crystal; space group; system; method; remark; result; measured
MgY2S3; P-3m1; (10-10) surface, 9.8 Å film; PBEsol; -; work function 3.68 eV; -
orthorhombic Pd5NiTa4; Cmmm; -; PET-OMat-S (machine-learned potential); -; softest optical mode frequency at q = 0 (negative if unstable) 72.82 1/cm; -
tetragonal Ga2GeS; I-42d; Bi_{Ge}; a hydrogen-like model (on r2SCAN's band mass); a hydrogen-like estimate; "HSE06 donor ionization energy 0.01 eV; deepest defect transition level measured from the nearer of the VBM and CBM (HSE06) 0.01 eV"; -
orthorhombic Pt3Ni; Pnma; -; r2SCAN; -; "electronic density of states N(E_F) with SO coupling 0.99 per eV per atom; SOC-corrected cohesive energy 5.04 eV/atom"; -
P63/mmc TlInS2(0001)/I41/amd TiO2(101); -; -; r2SCAN+rVV10; -; "work of separation W_sep 0.232 J/m^2; closest atomic contact across the interface 2.88 Å; interfacial dipole shift -0.740 eV"; -
orthorhombic PdCo2Sc6; Immm; -; r2SCAN; -; electronic DOS at the Fermi energy 0.90 per eV per atom; -
hexagonal Zn3Ag2Ca; P6/mmm; -; r2SCAN; -; "spectral width of the hyperbolic regime 0.00 eV; interband ε_2 averaged over 800–2500 nm 34"; -
orthorhombic Cu2ScY; Amm2; -; r2SCAN; -; electronic DOS at the Fermi energy 0.87 per eV per atom; -
monoclinic cadmium tetraphosphide; P21/c; n-type conduction; r2SCAN with spin–orbit coupling; The undoped crystal's own electrons and holes change the coefficient by 10 μV/K or more up to 10¹⁸ per cm³ at 600 K and up to 10¹⁹ at 900 K, and the second set's often at heavier doping and lower temperature too. Those values hang on the gap, and on giving electrons and holes the same relaxation time. r2SCAN usually makes a gap too narrow. HSE06 gives these bands a gap of 1.03 eV; peak τ-scaled power factor σS²/τ at 300 K under the constraint abs(S) ≥ 100 μV K⁻¹ 8.0 ×10¹⁰ W/(m K² s); -
ScHf3N; Pmn21; -; r2SCAN; -; "V_zz(Sc) -1.56 ×10²¹ V/m²; η_Q(Sc) 0.86; Sc quadrupolar coupling constant C_Q (absolute value) 8.30 MHz; max. NQR freq. (Sc) 1.64 MHz; V_zz(N) -0.44 ×10²¹ V/m²; η_Q(N) 0.49"; -
trigonal GeBi4Te7; P-3m1; under uniaxial strain of -0.8% in the [11-20] direction; HSE06; -; calculated electronic band gap 0.96 eV; unstrained GeBi4Te7 (P-3m1): band gap = 0.21 eV (powder, temperature dependence of resistivity in the intrinsic region)
TaMo3O8; R-3; on the lattice of TaRu3O8; r2SCAN; -; magnetization M 0.58 Bohr magnetons per atom; -
trigonal Ta2YCs3O8; P-3m1; -; r2SCAN; -; "in-plane (ab) electron effective mass 0.48 m0; electron m* (∥ c) 0.50 m0"; -
orthorhombic monolithium phosphate; Pna21; -; r2SCAN; -; "mean Li on-site force constant 76 N/m; mean H on-site force constant 210 N/m; mean P on-site force constant 1071 N/m; mean O on-site force constant 422 N/m"; -
Na2Ag2HfSe4; C2/m; -; r2SCAN; -; "V_zz(Na) 0.67 ×10²¹ V/m²; η_Q(Na) 0.53; Na quadrupolar coupling constant C_Q (absolute value) 1.68 MHz; max. NQR freq. (Na) 0.875 MHz; V_zz(Ag) -2.59 ×10²¹ V/m²; η_Q(Ag) 0.29"; -
hexagonal lanthanum sesquioxide; -; O diffusion via vacancies, charge state +2; CCSD(T) embedded in RPA+; not checked against measurements; migration barrier for a nearest-neighbor hop of 2.89 Å 0.81 eV; -
ZrP2S8; P-4n2; -; r2SCAN+rVV10 shifted to the HSE06 gap; -; "calculated onset–gap separation (E_onset − E_gap) 0.44 eV; direct optical absorption onset E_onset at 10 μm⁻¹ 3.60 eV; optical absorption coefficient for vertical transitions at a wavelength of 589 nm 0.00 per μm; ideal solar cell efficiency for a 0.5 μm thick absorber with direct absorption only 7.2 %"; -
cubic LaCa3P3; P213; -; r2SCAN; -; "maximum thickness-shear electromechanical coupling coefficient k² 1.4 %; maximum clamped-film piezoelectric constant e_31,f 0.36 C m⁻²; max. energy harvesting FoM 0.59 GPa"; -
triclinic ReW9; P-1; -; r2SCAN; -; magnetization M 0.00 Bohr magnetons per atom; -
Fm-3m Ac(100) deposited on I4mm Pb2ZrTiO6(110) [perovskite (100)]; -; -; r2SCAN+rVV10 with HSE06 band edges; this method failed a lab check: a barrier's change between two metals on one substrate; Schottky barrier height for holes 3.44 eV; -
orthorhombic In2Au5Ba; Pnma; -; r2SCAN; -; electronic density of states N(E_F) with SO coupling 0.35 per eV per atom; -
AlB2-type ScB2; P6/mmm; -; LDA; -; softest optical mode frequency at q = 0 (negative if unstable) 432.0 1/cm; -
tetragonal GaAu4Mg5; P4/mmm; -; r2SCAN; -; bulk modulus K 82 GPa; -
tetragonal SnPd4Sc5; P4/mmm; -; r2SCAN; -; "average QTAIM atomic volume of Sc 11.3 Å^3; average QTAIM atomic volume of Pd 25.1 Å^3; average QTAIM atomic volume of Sn 31.4 Å^3"; -
triclinic Nb2In2O7; P1; -; r2SCAN; -; magnetization M 0.00 Bohr magnetons per atom; -
monoclinic zirconium(IV) oxide; P21/c; Sr_{Zr}-Sr_{Zr}; HSE06; shallow levels aren't counted; lowest stable charge state q_min -4 e; -
Ba4TeSe3; Pmmm; holes; HSE06 with spin–orbit coupling; -; "maximum S²σ/τ at 300 K 9.6 ×10¹⁰ W/(m K² s); maximum S²σ/τ at 600 K 26 ×10¹⁰ W/(m K² s); maximum S²σ/τ at 900 K 40 ×10¹⁰ W/(m K² s)"; -
hexagonal FeZr6Sb2; P-62m; -; r2SCAN; -; "V_zz(Sb) 1.18 ×10²¹ V/m²; η_Q(Sb) 0.05; Sb quadrupolar coupling constant C_Q (absolute value) 15.5 MHz; max. NQR freq. (Sb) 4.66 MHz"; -
monoclinic Cr2Lu2C3(20-1) surface; C2/m; terminated by C over Cr; r2SCAN; -; work function 4.37 eV; -
rhombohedral GaInZn3O6; R3m; F_{O}, Wyckoff position 3a at (0, 0, 0.57), chemical potentials most favourable to the defect; r2SCAN with HSE06 band edges; -; defect formation energy E^f for a mid-gap Fermi level -0.96 eV; -
cassiterite (tin(IV) oxide); -; V_{Sn}-Sb_{Sn}; PBE0; "Sb_Sn–v_Sn can rearrange into a lower defect; v_Sn can rearrange into a lower defect"; pairing energy for Sb_{Sn}^+1 + V_{Sn}^-3 → (Sb_{Sn}–V_{Sn})^-2 (positive = bound) 1.75 eV; -
tetragonal PtIr8(100) surface; I4/mmm; slab thickness = 16.3 Å; PBEsol; -; E_surf 3.35 J/m^2; -